First-principles data

Q: What does Boltzmann equation in r2SCAN+rVV10 give for hexagonal barium bromide (space group P6̄2m) (temperature: 300)?
A: The mean lattice thermal conductivity in r2SCAN with dispersion forces at 300 K is 0.60 W/(m K), the lattice thermal conductivity in its worst direction at 300 K by the Boltzmann equation in r2SCAN is 0.55 W/(m K), the ratio of the best direction's lattice thermal conductivity to the worst's at 300 K by the Boltzmann equation in r2SCAN is 1.29, the mean width of the phonons, as a share of their frequency, at 300 K by the Boltzmann equation in r2SCAN is 5.4 % and the share of the lattice thermal conductivity that is tunnelling between modes at 300 K by the Boltzmann equation in r2SCAN is 27 %.

Task: estimate the r²SCAN result for Cu₂LiRbS₃ (space group P4₂/mmc).
Answer: formation energy -0.77 eV per atom

Q: What does PET-OMAD-S (machine-learned potential) give for CaF2-type nickel disilicide (under an applied pressure of 8 GPa)?
A: The lowest optical phonon at the zone centre (negative if imaginary) is 345.1 cm⁻¹.

Task: estimate the r2SCAN+U result for hexagonal strontium nickelate.
Answer: volume 11.9 Å³ per atom

As measured, HfSiTe (P4/nmm) has a density of 8.47 g/cm³ (calculated from lattice parameters).
Q: What does rev-vdW-DF2 give for hafnium silicon telluride (HfSiTe) (space group P4/nmm)?
A: The density is 8.43 g/cm³, the energy above competing phases is -29 meV/atom and the states at Fermi level is 0.22 per eV per atom.

Q: What does HSE give for K2HfF6 (space group Fm-3m)?
A: The magnetic moment is 0.00 μB per atom.

Task: estimate the r²SCAN result for TaBC₂ (space group R3̄m).
Answer: magnetic moment 0.00 μB per atom

Task: estimate the SevenNet-l3i5+D3(BJ) (machine-learned potential) result for a two-dimensional structure of Bi₂Sb₂Se₃S₃ (space group Cm) (1L).
Answer: cleavage energy 0.41 J/m²

Q: What does r2SCAN+rVV10 give for Hg3O2Cl2 (space group P21/c)?
A: The bulk modulus is 68 GPa.

Q: What does vdW-DF-C09 give for a two-dimensional structure of bismuth(III) telluride (Bi₂Te₃) (space group R3̄m) (2L)?
A: The cleavage energy is 0.45 J/m².

Task: estimate the r2SCAN+U result for Co₂Ba₂O₅ (space group P1̄).
Answer: density 5.83 g/cm³

Experiment gives MgSiP2 (I-42d) an electronic permittivity of 7.423 (single crystal, in the basal plane, ellipsometry).
Q: What does r²SCAN give for chalcopyrite magnesium silicon phosphide (space group I4̄2d)?
A: The electronic permittivity by r2SCAN is 7.72.

Task: estimate the HSE result for W₆TlBr₉Cl₄ (space group Imm2).
Answer: theoretical least direct gap 3.00 eV

Q: What does r²SCAN give for Th₃O₄Br₄ (space group C2/m)?
A: The theoretical band gap is 4.54 eV.

Task: estimate the HSE result for CuTlSe (space group P4/nmm).
Answer: theoretical least direct gap 1.57 eV, density 7.92 g/cm³ and energy above competing phases 6 meV/atom

Q: What does GFN1-xTB (tight binding) give for zincblende aluminium phosphide?
A: The volume is 21.5 Å³ per atom.

Q: What does PET-OMat-S+D3(BJ) (machine-learned potential) give for AlGaO₃ (space group R3m) (ε_biax = +0.5% in the (0001) plane)?
A: The volume is 10.5 Å³ per atom.

Task: estimate the SCAN result for Hf₂SrBaO₆ (space group P4/mmm) (remark: doubtful: it includes the strain energy of another functional's geometry).
Answer: formation energy -3.73 eV per atom

Experimentally, SiC (P63mc) has a volume of 10.34 Å³/atom (diffraction).
Q: What does MEAM (force field) give for 2H-silicon carbide?
A: The volume is 10.3 Å³ per atom.

Task: estimate the r²SCAN result for NbBaO₂N (space group P4mm).
Answer: volume 14.7 Å³ per atom

Task: estimate the r2SCAN+U result for Ca2CrSbO6 (space group P21/c).
Answer: density 5.06 g/cm³ and energy above competing phases -13 meV/atom

Task: estimate the GGA-PBE result for WTiGe₄ (space group P4/mmm).
Answer: theoretical band gap 0.00 eV

Measurements on PbS (Fm-3m) find a formation enthalpy of -100 kJ/mol (298 K).
Task: estimate the r²SCAN result for lead(II) sulfide (PbS) (space group P6₃/mmc).
Answer: formation energy -0.61 eV per atom

Task: estimate the r²SCAN result for Al₂Mg₂EuN₄ (space group Cm).
Answer: magnetic moment 0.78 μB per atom